Sb4SiTe7 (space group P-3m1), holes
functional: r2SCAN with spin–orbit coupling
remark: The undoped crystal's own electrons and holes change the coefficient by 10 μV/K or more up to 10¹⁸ per cm³ at 300 K, up to 10¹⁹ at 600 K and up to 10²⁰ at 900 K, and the second set's often at heavier doping and lower temperature too. Those values hang on the gap, and on giving electrons and holes the same relaxation time. r2SCAN usually makes a gap too narrow. HSE06 gives these bands a gap of 0.08 eV
Seebeck coefficient at 900 K and a carrier concentration of 1e+20 cm⁻³: 170 μV K⁻¹

Y2Au12Si7 (space group P-3)
functional: r2SCAN meta-GGA
calculated band gap: 0.00 eV

MnInAlTe4 (space group I-4)
functional: r2SCAN+rVV10
one-dimensional r.m.s. amplitude of vibration of manganese atoms at 0 K: 0.052 Å
one-dimensional r.m.s. amplitude of vibration of indium atoms at 0 K: 0.043 Å
one-dimensional r.m.s. amplitude of vibration of aluminum atoms at 0 K: 0.056 Å
one-dimensional r.m.s. amplitude of vibration of tellurium atoms at 0 K: 0.043 Å

Zr6Ru5Zn (space group Immm)
functional: r2SCAN meta-GGA
product of resistivity and electron mean free path along the least favourable axis: 28.5 ×10⁻¹⁶ Ω m²

VPd2 (space group Immm), neutral Pd vacancy, Pd-rich
functional: r2SCAN meta-GGA
ΔEf: 2.02 eV

Zn3Te2Se (space group Cc), neutral Vac_Zn defect, Zn-rich
functional: r2SCAN+rVV10
ΔEf: 2.71 eV

TaRhP (space group Pnma)
functional: r2SCAN meta-GGA
bulk elastic modulus: 259 GPa

CsAlP2SeS6 (space group C2)
functional: r2SCAN+rVV10
mean Bader basin volume V_Bader of Cs: 37.8 Å3
mean Bader basin volume V_Bader of Al: 4.7 Å3
mean Bader basin volume V_Bader of P: 11.0 Å3
mean Bader basin volume V_Bader of Se: 28.1 Å3
mean Bader basin volume V_Bader of S: 31.1 Å3

Ti10Ge3Sb3 (space group P-62m)
functional: r2SCAN meta-GGA
total spin mag. moment incl. SO coupling: 1.56 μB per formula unit

VF4 (space group I4/mmm)
functional: r2SCAN+U+rVV10
calculated Eg (direct): 1.96 eV

Co2O(PO4) (space group I41/amd)
functional: r2SCAN+U
net magnetic moment μ: 0.00 μB per atom

Sc2Ti3Si4 (100) (space group P21/c)
functional: RPA, on RPBE's structures
CO adsorption energy (RPA): -1.55 eV

HfNbMn3Ge (space group P63mc), double counting: fixed, bands: r2scan, kelvin: 600
functional: r2SCAN+DMFT at 600 K with a fixed double counting
share of the density of states projected onto magnetic ions at the poorer gap edge in dynamical mean-field theory (0 if there is no gap or a wide band sets it): 0.00 %

Zr2AlSb2 (space group Imm2)
functional: r2SCAN+rVV10
ρ: 6.88 g/cc
energy above the lowest-energy combination of other phases: 32 meV/atom
cohesive energy per atom: 4.95 eV per atom
total density of states (TDOS) at EF: 0.35 per eV per atom

LiSc(CN2)2 (space group Pbcn)
functional: HSE06 hybrid DFT
calculated Eg (direct): 4.24 eV
calculated band gap in the presence of spin-orbit coupling: 4.18 eV

SrNH (space group Pnma)
functional: r2SCAN meta-GGA
band gap pressure coefficient: -44.4 meV/GPa
calculated band-gap deformation potential dE_g/d ln V: 2.34 eV
calculated V(∂Eg^dir/∂V): 4.89 eV
bulk modulus B: 52.7 GPa

Cu6AlGe (space group Pmm2)
functional: r2SCAN meta-GGA
volume: 12.2 A^3/atom

KNaSrCaCl6 (space group R3)
functional: HSE06 hybrid DFT
ρ: 2.211 g/cc
mean nearest-neighbour (NN) spacing: 2.815 Å
cell length a: 7.370 Å
length of lattice vector c: 19.27 Å
mean Cl-site bond distance (CN = 4): 2.931 Å

3C-SiC (space group F-43m)
functional: r2SCAN meta-GGA
specific heat c at T = 300 K: 0.669 J g⁻¹ K⁻¹

Y3Sc2Al3O12 (space group Ia-3d)
functional: an estimate of Ce³⁺'s light (PBEsol ΔSCF and a learned potential's force constants)
estimated Stokes shift of the Ce³⁺ emission: 0.24 eV
estimated FWHM of each of the two Ce³⁺ emission bands at 300 K: 210 meV

In3UI2Br6 (space group C2/m)
functional: r2SCAN+U
volume: 37.9 A^3/atom

ZnWO3 (space group Fddd)
functional: r2SCAN+U
volume: 11.8 A^3/atom

Rb3Mg2SnCl9 (space group P-3m1)
functional: r2SCAN+rVV10
electron mass m* in the basal (ab) plane: 0.40 m₀
electron m* (∥ c): 0.69 m₀

MnGaPaO5 (space group C2/c)
functional: r2SCAN+U
electron effective mass at 4° from the c axis: 44 m₀

Al(111)/V-ended VB2(0001) stack
functional: r2SCAN+rVV10
interfacial work of separation: 4.12 J m⁻²
Wad (capped at 2γ_metal): 2.06 J m⁻²
contact angle (CA): 0 degrees
separation between the metal and substrate slabs: 2.09 Å

CaGeO3 (space group I41/a), interstitial Ge, in the growth that favours it most
functional: r2SCAN with HSE06 band edges
remark: further charges may be stable
formation energy (charge +4, Fermi level at VBM): -6.05 eV
formation energy (charge +3, Fermi level at VBM): -3.42 eV
formation energy (charge +2, Fermi level at VBM): -1.46 eV
formation energy (charge +1, Fermi level at VBM): 2.72 eV
formation energy (charge 0, Fermi level at VBM): 5.95 eV

Y2Au2In (space group P4/mbm)
functional: r2SCAN meta-GGA
a-axis resistivity at 300 K: 68 μΩ·cm
electrical resistivity along the c axis at 300 K: 25 μΩ·cm

Ba3GaN3 (space group P63/m)
functional: r2SCAN shifted to the HSE06 gap
calculated optical absorption onset relative to Eg: 0.44 eV
direct absorption edge (α = 10 μm⁻¹): 2.18 eV
α_direct at λ = 589 nm: 8.2 per μm
ideal solar cell efficiency for a 0.5 μm thick absorber with direct absorption only: 20.2 %

Y3CTe2 (space group Immm)
functional: r2SCAN+rVV10
average Bader charge of Y: 1.72 e
average Bader charge of C: -2.34 e
average Bader charge of Te: -1.42 e

Sc4Ru5Ga (space group P4/mmm)
functional: r2SCAN meta-GGA
E_f: -0.52 eV per atom

LaCuSi (space group P63/mmc), -4.5% uniaxial strain along [11-20]
functional: DFT (PBEsol)
mean density of states in a window of roughly ±0.2 eV centred on EF: 0.779 states/eV per atom
strain energy per atom: 14.57 meV/atom
tension-positive uniaxial stress: -3.767 GPa

Ti5C4N (space group Immm)
functional: r2SCAN meta-GGA
C11: 552 GPa
C12: 132 GPa
C13: 130 GPa
C22: 554 GPa
C23: 129 GPa
C33: 552 GPa